Reported measurements

formula	cell volume (measured)
TbNi2B2 (C2/c, 20 atoms per cell, diffraction)	242.4 Å³, or 12.12 Å³ per atom
LaCo5 (P6/mmm, Z = 1, degassed, hydrogen removed)	89.25 Å³, or 14.88 Å³ per atom
LaC2 (I4/mmm, 6 atoms per cell, diffraction)	101.7 Å³, or 16.95 Å³ per atom
Y3Pd20P6 (Fm-3m, 116 atoms per cell, polycrystal, powder X-ray diffraction)	1782 Å³, or 15.37 Å³ per atom
RbCr4BiO14 (P21/c, Z = 4, diffraction)	1254 Å³, or 15.68 Å³ per atom
WSe2 (2H, P63/mmc, 6 atoms per cell)	120.7 Å³, or 20.11 Å³ per atom
ZrAl3 (I4/mmm, Z = 4, diffraction)	276.2 Å³, or 17.26 Å³ per atom
Ni3In7 (Im-3m, Z = 4, single crystal, 295 K, single-crystal X-ray diffraction)	775.6 Å³, or 19.39 Å³ per atom